Computed values

Q: What does r2SCAN+rVV10 give for amorphous aluminum hafnium titanium oxide (Al$_{0.39}$Hf$_{0.34}$Ti$_{0.27}$O$_{1.805}$) (remark: a learned potential made the glass)?
A: The volumetric mass density is 5.865 g/cm3, the Young's modulus is 140.736 GPa, the mean cation coordination number is 5.530, the average bond length is 1.967 Å and the formation energy per atom (E$_{form}$) is -3.415 eV per atom.

Q: What does r2SCAN+rVV10 give for a-Hf$_{16.6}$Al$_{15.8}$Si$_{8.1}$O$_{32.8}$N$_{26.8}$ (remark: a learned potential made the glass)?
A: The density d is 6.40 g/cm3.

Q: What does r2SCAN give for Cs2CdSnO4 (I-4)?
A: The ρ$_{calc}$ is 5.50 g/cm3, the decomposition energy ΔE$_d$ (compound minus competing phases) is 49 meV/atom and the cohesive energy per atom is 3.71 eV per atom.

Task: estimate the PBEsol result for La5In (P4/mmm).
Answer: ρ$_{calc}$ 6.897 g/cm3, mean nearest-neighbour distance 3.498 Å, length of lattice vector a 3.667 Å, unit cell dimension c 14.49 Å and mean distance between the lanthanum site and the 12 closest atoms 3.610 Å

Q: What does r2SCAN+U give for orthorhombic NaNi$_2$O$_4$ (No. 59)?
A: The ρ$_{calc}$ is 4.41 g/cm3 and the decomposition energy ΔE$_d$ (compound minus competing phases) is -8 meV/atom.

Task: estimate the LAK result for Sr2CaP2 (Pnma).
Answer: ρ$_{calc}$ 3.12 g/cm3 and decomposition energy ΔE$_d$ (compound minus competing phases) 85 meV/atom

Task: estimate the r2SCAN result for La2Pd3PtAl4 (P-4m2) (remark: elastically unstable).
Answer: ρ$_{calc}$ 7.60 g/cm3

Task: estimate the r2SCAN result for amorphous Co-B-C alloy (11 at.% B and 10 at.% C, balance Co) (remark: a learned potential made the glass).
Answer: volumetric mass density 8.377 g/cm3, ⟨CN⟩ 11.72, average bond length 2.391 Å and formation energy per atom (E$_{form}$) 0.159 eV per atom

Q: What does r2SCAN give for tetragonal ordered TiIn$_{0.2}$Al$_{0.8}$ (No. 123)?
A: The ρ$_{calc}$ is 4.613 g/cm3, the mean nearest-neighbour distance is 2.829 Å, the length of lattice vector a is 2.850 Å, the unit cell dimension c is 20.48 Å and the mean distance between the indium site and the 12 closest atoms is 2.969 Å.

Task: estimate the r2SCAN+rVV10 result for a-Se-Sb (31 at.% Sb, balance Se).
Answer: density d 5.07 g/cm3

Q: What does r2SCAN give for rhombohedral KInS$_2$ (No. 160)?
A: The ρ$_{calc}$ is 3.761 g/cm3, the mean nearest-neighbour distance is 2.787 Å, the length of lattice vector a is 3.881 Å, the unit cell dimension c is 22.14 Å and the mean distance between the potassium site and the 6 closest atoms is 3.176 Å.

Q: What does r2SCAN give for KNaTaWO6 (R3m)?
A: The ρ$_{calc}$ is 7.14 g/cm3, the decomposition energy ΔE$_d$ (compound minus competing phases) is 17 meV/atom, the cohesive energy per atom is 6.09 eV per atom and the density of states at the Fermi level is 0.15 per eV per atom.

Q: What does r2SCAN give for ZrMnNiAl5 (I4mm)?
A: The ρ$_{calc}$ is 4.70 g/cm3.

Task: estimate the r2SCAN result for c-boron nitride.
Answer: ρ$_{calc}$ 3.50 g/cm3, decomposition energy ΔE$_d$ (compound minus competing phases) 59 meV/atom and cohesive energy per atom 6.81 eV per atom
In experiments on it, the density is 3480 kg/m³ (cubic (β)) and the cohesive energy is 6.76 eV per atom (with the zero-point energy taken out).

Task: estimate the r2SCAN result for tetragonal NiGa$_5$ (No. 140).
Answer: ρ$_{calc}$ 7.15 g/cm3, decomposition energy ΔE$_d$ (compound minus competing phases) 35 meV/atom, cohesive energy per atom 3.29 eV per atom and density of states at the Fermi level 0.21 per eV per atom

Task: estimate the r2SCAN result for rhombohedral IrZn$_4$C$_3$ (No. 166).
Answer: ρ$_{calc}$ 9.21 g/cm3, decomposition energy ΔE$_d$ (compound minus competing phases) 1017 meV/atom, cohesive energy per atom 3.62 eV per atom and density of states at the Fermi level 0.32 per eV per atom

Task: estimate the r2SCAN result for SrRhPtGe2 (I-4m2) (remark: elastically unstable).
Answer: ρ$_{calc}$ 9.14 g/cm3

Q: What does r2SCAN+rVV10 give for amorphous Ge34Te40Se26 (remark: a learned potential made the glass)?
A: The volumetric mass density is 4.961 g/cm3, the Young's modulus is 19.519 GPa, the ⟨CN⟩ is 2.707, the average bond length is 2.549 Å and the formation energy per atom (E$_{form}$) is -0.043 eV per atom.

Task: estimate the r2SCAN result for trigonal GeSi$_{10}$C$_5$ (No. 156) (external pressure of 16 GPa).
Answer: ρ$_{calc}$ 3.737 g/cm3, mean nearest-neighbour distance 1.976 Å, d$_{min}$(Ge–first shell) 1.847 Å, longest Ge–neighbour distance in the first coordination sphere 1.847 Å and volumetric strain -21.03 %

Task: estimate the r2SCAN result for amorphous Fe-B alloy (23 at.% B, balance Fe) (remark: a learned potential made the glass).
Answer: density d 7.30 g/cm3

Q: What does r2SCAN+rVV10 give for monoclinic uranyl sulphate (No. 15)?
A: The ρ$_{calc}$ is 5.00 g/cm3 and the cohesive energy per atom is 5.61 eV per atom.
When UO2(SO4) (phase not stated) is measured, the density is 5.24 g/cm³.

Task: estimate the r2SCAN result for tetragonal Ti$_2$SiP$_3$ (No. 115).
Answer: ρ$_{calc}$ 4.19 g/cm3

Task: estimate the r2SCAN result for orthorhombic MnCoBi$_3$ (No. 65).
Answer: ρ$_{calc}$ 9.962 g/cm3, mean nearest-neighbour distance 2.699 Å, length of lattice vector a 8.750 Å, length of lattice vector b 14.05 Å, unit cell dimension c 4.018 Å and mean distance between the cobalt site and the 9 closest atoms 2.718 Å

Q: What does r2SCAN give for BaLaSi (Pnma)?
A: The ρ$_{calc}$ is 4.97 g/cm3.